When BeF2 (amorphous) is measured, the linear thermal expansion coefficient is 7.5 10⁻⁶/K (298 K). When BeF2 (amorphous, vitreous) is measured, the linear thermal expansion coefficient is 6.8 10⁻⁶/K (293 to 473 K).
Task: estimate the GGA-PBEsol result for α-quartz BeF2 (space group P3121) (remark: doubtful).
Answer: mean coefficient of linear thermal expansion at T = 300 K 30.01 ppm/K and CTE ∥ c at 300 K 29.11 ppm/K

Q: What does r²SCAN give for monoclinic VCoAc2O6 (space group #12)?
A: The volumetric mass density is 8.80 g cm⁻³ and the energy of cohesion is 6.33 eV atom⁻¹.

Task: estimate the GGA-PBEsol result for TiNiSi (space group F-43m) (at 15 GPa).
Answer: wavenumber of the lowest-lying optical phonon at the Brillouin zone centre (negative if imaginary) 344.3 1/cm, κ_l,avg (300 K) 52.58 W/mK and Tr(κ_L)/3 at 300 K with zero isotopic mass variance 59.30 W/mK

Task: estimate the r²SCAN+rVV10 result for Li4Eu3Sb4 (space group Immm).
Answer: magnetic moment 1.88 μB per atom

Task: estimate the GGA-PBEsol result for trigonal AlInN2 (space group #156) (+1.6% biaxial strain in the (0001) plane).
Answer: bulk elastic modulus 148 GPa

Experimentally, MgZnO2 (alloy, P63mc) has a band gap of 4.5 eV (film).
Task: estimate the HSE06@PBE result for MgZnO2 (space group P4/mmm).
Answer: theoretical min. direct gap 4.574 eV

Task: estimate the r²SCAN result for BaAu4 (space group I4/mmm).
Answer: ΔH_f -0.52 eV atom⁻¹

Task: estimate the GGA-PBEsol result for cubic potassium telluride (space group #225) (remark: doubtful).
Answer: harmonic mean of the directional hole effective masses 7.359 m₀

Q: What does GGA-PBE give for L12 CuAu3?
A: The near-Fermi-level density of states (DOS, window half-width ≈ 0.2 eV) is 0.315 states/eV per atom and the mean Fermi velocity ⟨v_F⟩ is 8.270 10⁵ m/s.

Task: estimate the MEAM (force field) result for trigonal Al3Pt2 (space group #164).
Answer: volume 16.2 Å³ per atom

Task: estimate the r²SCAN result for trigonal cesium hexafluoroplatinate(IV) (space group #164).
Answer: volumetric mass density 5.67 g cm⁻³, energy relative to competing phases -70 meV per atom and energy of cohesion 3.77 eV atom⁻¹

Experiment gives Hf (P63/mmc) a volume of 22.38 Å³/atom (diffraction).
Task: estimate the WC result for Hf (space group Fm-3m).
Answer: volume 21.5 Å³ per atom